{"formula": "CdMoH8C4N2O4F4 (P3221, Z = 3, 153 K, diffraction)", "source": "lab-measured", "volume of the conventional unit cell": "783.5 Å³, or 10.88 Å³ per atom"}
{"formula": "Cs3Er2Cl9 (Cs3Tl2Cl9 type, R-3c, hexagonal axes, 84 atoms per cell, Guinier powder diffraction)", "source": "lab-measured", "volume of the conventional unit cell": "2683 Å³, or 31.94 Å³ per atom"}